r²SCAN gives CaIn2As2 in P63/mmc a net magnetic moment μ of 0.00 Bohr magnetons per atom.

PBEsol predicts that Li2AuSn in F-43m (pressurized to 4 GPa) (remark: without LO-TO splitting) has a highest-frequency Γ mode without LO–TO splitting of 372 cm⁻¹.

PBE gives GdCl3 (gadolinium chloride) in P6_3/m a cell volume per atom of 25.2 Å³/atom. Measurements on it find a volume of 24.09 Å³/atom (diffraction).

r2SCAN+rVV10 gives PdGeSe in P2_13 a calculated density of 7.72 g/cc and a cohesive energy per atom of 4.16 eV/atom.

a study of an altermagnet's splitting in HSE06 (with r2SCAN+U's k-mesh correction) gives AgMoF4 in I4_1md a HSE06 mean altermagnetic band splitting of 0.019 eV.

r²SCAN gives ScNbCo4Be2 in P4/mmm an E_form of -0.14 eV/atom.

r2SCAN+U gives Ba2SrCoO4 in C2/c (remark: the magnetic order is undecided) a net magnetic moment μ of 0.38 Bohr magnetons per atom.

r2SCAN+rVV10 gives LiZrSe2 in P-3m1 a net magnetic moment μ of 0.00 Bohr magnetons per atom.

HSE06 predicts that SeO2 in Pnma has a calculated energy band gap of 4.73 eV.

PBEsol+DMFT at 600 K predicts that Co(BF4)F in C2/c (double counting: following, kelvin: 600) has a magnetic-ion share of the DMFT DOS at the gap edge where that share is smaller (0 if gapless or if a wide band sets the gap) of 92 % and a DMFT lasting moment m averaged over the Co sites of 2.9 μB.

r2SCAN0 predicts that calcite-type gallium borate in R-3c has a calculated direct gap Eg^dir of 7.82 eV, a calculated density of 5.09 g/cc and an energy relative to the most stable decomposition products of -33 meV/atom.

r²SCAN predicts that AgI2Br2 in R-3m has a CIELAB chroma of 3, a lightness in CIE L*a*b* colour space of 57, a red–green coordinate a* of 0.00, a colour coordinate b* of -3 and a lowest principal plasma energy of 2.13 eV.

SevenNet-l3i5 (machine-learned potential) predicts that CuS2 (copper disulfide) in Pnnm (remark: doubtful: it includes the strain energy of another functional's geometry) has an E_form of -0.10 eV/atom.

HSE06 gives NaCu2O2 in Pnma a calculated direct gap Eg^dir of 2.77 eV.

r2SCAN+rVV10 predicts that Cs4Ti2S7 in C2 has a cell volume per atom of 29.6 Å³/atom.

PBEsol predicts that InAl2Sb3 in P3m1 has a cell volume per atom of 31.0 Å³/atom.

HSE06@PBE gives Cd3Hg3Be5ZnS12 in P31m (-4.5% biaxial strain in the (0001) plane, other dimensions held) a calculated energy band gap of 1.62 eV.

r2SCAN+rVV10 predicts that CsSc(SO4)2 in P-3m1 has a net magnetic moment μ of 0.00 Bohr magnetons per atom.

phonons alone in PBEsol, at 300 K gives CoPdAs in P4/nmm a 300 K mean free path of conduction electrons of 16.7 nm.

MACE-MPA-0 (machine-learned potential) predicts that a two-dimensional structure of Tl2O (thallium(I) oxide) (2L, parallel, top-layer Tl over bottom-layer O) has a bilayer E_bind per unit area of 0.053 J m⁻².

PET-OMAD-S (machine-learned potential) gives Al2Ga2PSb3 in Amm2 an isotropic shear modulus μ (Hill approximation) of 28.65 GPa, a Young's modulus E in the Hill approximation of 73.39 GPa, a maximum zone-centre vibrational frequency of the computational cell of 347.5 cm⁻¹, a formation energy referenced to the Amm2 phases of Ga4PSb3 and Al4PSb3 of 5.690 meV/atom, a Voigt-Reuss-Hill Poisson ratio ν_VRH of 0.281 and an empirically estimated Vickers hardness of 4.327 GPa.

r²SCAN gives cubic pyrochlore yttrium pyrogermanate a high-frequency dielectric constant ε∞ (r2SCAN) of 4.08.

r2SCAN+rVV10 gives RbTlHg2Br6 in P2_1/m (spin polarisation off) a calculated density of 6.03 g/cc and a cohesive energy per atom of 2.26 eV/atom.

r²SCAN predicts that BiNbO4 (bismuth niobate) in P-1 (temperature: 300) has a phonon thermal conductivity κph in the direction where it is highest, from the Boltzmann equation with r2SCAN at 300 K of 2.09 W m⁻¹ K⁻¹, a Tr(κL)/3 of the isotopically pure material at 300 K (BTE, r2SCAN functional) of 1.87 W m⁻¹ K⁻¹, a four-phonon (4ph) share of scattering among the phonons responsible for heat transport at 300 K from the Peierls–Boltzmann equation in r2SCAN of 11 % and a phonon mean-free-path at a normalised accumulated thermal conductivity of 0.5 at 300 K (Peierls–Boltzmann equation, r²SCAN) of 13.1 nm.

r2SCAN+rVV10 gives ReCl4 (rhenium tetrachloride) in P2/c a calculated density of 4.45 g/cc, an energy relative to the most stable decomposition products of 13 meV/atom and a cohesive energy per atom of 3.53 eV/atom.

r²SCAN gives theta-tantalum nitride in P-6m2 a cell volume per atom of 10.8 Å³/atom. As measured, it has a volume of 10.78 Å³/atom (diffraction).

PBE predicts that zeta′-Au5Sn has a calculated density of 16.16 g/cc, an average nearest-neighbor distance of 2.947 angstrom, a lattice parameter along the a axis of 5.177 angstrom, a c lattice constant of 14.66 angstrom and an average Sn-site bond length (12 nearest neighbors) of 2.995 angstrom. As measured, it has a density of 17.08 g/cm³ (ζ', hcp) and a = 5.092, c = 14.333 Å (diffraction).

PET-OMAD-S (machine-learned potential) predicts that In2AlSb3 in P3m1 (remark: without LO-TO splitting) has a highest-frequency Γ mode without LO–TO splitting of 307 cm⁻¹.

HSE06+D3 predicts that LaHgI5 in C2/m has a calculated energy band gap of 2.16 eV.

PBEsol predicts that Ce3AlN in Pm-3m has a calculated density of 6.96 g/cc and a DOS at EF of 1.68 per eV per atom.

r²SCAN predicts that Zn4P2Se in I-4m2 has a DOS effective mass of electrons mde of 0.16 m0, a lightest principal electron mass of 0.13 m0, a maximum directional electron effective mass of 0.35 m0, an energy of the next band above the CBM at the same k-point, relative to the CBM of 1.25 eV, a hole DOS mass of 1.01 m0 and a hole effective mass in the lightest direction of 0.30 m0.

PBEsol gives a neutral vacant Nb site in NbWS2Se2 in P-6m2 (24-atom supercell, referenced to the pure elements) (remark: doubtful: it includes the strain energy of another functional's geometry) a formation energy of 3.92 eV.